Simulation summary

When copper(III) fluoride [No. 12] (-2.4% biaxial strain in the (001) plane) is calculated with rVV10, the volume is 12.2 A^3/atom.
We ran r2SCAN on Sr4Ce3NpN8 [No. 166] and found that its volume is 17.0 A^3/atom.
When cubic perovskite SrTaO3 [Pm-3m] is calculated with PBEsol, the volume is 13.0 A^3/atom.
When Cd3Zn3S2Se4 [No. 156] (+1.6% uniaxial strain along [1-100]) is calculated with r²SCAN+D3(BJ)-ATM, the volume is 24.4 A^3/atom.
When W2MnPtNi2 [No. 99] (-0.8% biaxial strain in the (100) plane) is calculated with PET-OMat-S (machine-learned potential), the volume is 13.2 A^3/atom.
When VMoNi12In2 [No. 139] is calculated with PET-OMat-S (machine-learned potential), the volume is 12.2 A^3/atom.
Experiment gives Mg3Sb2 (P-3m1) a volume of 26.18 Å³/atom (diffraction). We ran optB88-vdW on magnesium antimonide [No. 164] and found that its volume is 26.4 A^3/atom.
We ran r2SCAN on MnAg2Zn4 [No. 65] and found that its volume is 15.3 A^3/atom.
We ran PBEsol+D3(BJ) on Mg2Hg2S2SeTe [Cm] and found that its volume is 26.5 A^3/atom.
When Mg4FeRh5 [No. 123] is calculated with r2SCAN, the volume is 14.4 A^3/atom.
We ran r2SCAN on FeCoNi6 [P4/mmm] and found that its volume is 10.8 A^3/atom.
We ran r2SCAN on Ag3Ga8Al2 [No. 12] and found that its volume is 18.2 A^3/atom.
We ran r²SCAN+U+rVV10 on Tl2BaMnCl6 [No. 14] and found that its volume is 29.3 A^3/atom.
When Cd32SnSe23S8 [No. 8] is calculated with HSEsol, the volume is 27.3 A^3/atom.
When HfPdCuIn [No. 216] (+4.5% biaxial strain in the (110) plane) is calculated with r²SCAN+D3(BJ)-ATM+SOC, the volume is 17.4 A^3/atom.
When C6H12Cl2HgN4S3 [No. 2] is calculated with SevenNet-0+D3(BJ) (machine-learned potential), the volume is 11.3 A^3/atom.
We ran r²SCAN+rVV10 on AcSbOSe2 [No. 129] and found that its volume is 25.1 A^3/atom.
We ran PET-OMat-S (machine-learned potential) on AgCu2SbTe4 [No. 121] (at 2 GPa) and found that its volume is 29.1 A^3/atom.
We ran MACE-MPA-0 (machine-learned potential) on ZrZn3 [No. 194] and found that its volume is 16.6 A^3/atom.
We ran r²SCAN+U+rVV10 on KMgCo2Cl8 [No. 2] and found that its volume is 24.1 A^3/atom.
We ran MACE-MPA-0 (machine-learned potential) on La4Cu2O [I4/mmm] and found that its volume is 25.6 A^3/atom.
Measurements on ErPt2 (Fd-3m) find a volume of 18.11 Å³/atom (diffraction). When ErPt2 [Fd-3m] is calculated with r2SCAN, the volume is 18.3 A^3/atom.
When Ca2In17 [No. 166] is calculated with r2SCAN, the volume is 27.0 A^3/atom.
We ran HSEsol on GdIr2Si2 [I4/mmm] (-1% biaxial strain in the (001) plane) and found that its volume is 15.9 A^3/atom.
When PbOsO3 [No. 227] is calculated with r2SCAN, the volume is 13.8 A^3/atom.
When Ca2PdIn [No. 160] is calculated with r²SCAN+rVV10, the volume is 25.9 A^3/atom.
When CaRh3InGe [No. 187] is calculated with N12, the volume is 18.3 A^3/atom.
When PdAu14Sn [No. 38] is calculated with r2SCAN, the volume is 17.6 A^3/atom.
We ran r²SCAN+rVV10 on MoSi2N4 [No. 160] and found that its volume is 10.3 A^3/atom.
When Ti2CoH2 [I4/mmm] is calculated with PET-OMat-S (machine-learned potential), the volume is 9.6 A^3/atom.
When Gd10C4Cl17 [No. 2] is calculated with r²SCAN+rVV10, the volume is 25.2 A^3/atom.
When Cd3HfSe2Br6 [No. 14] is calculated with PBEsol, the volume is 30.3 A^3/atom.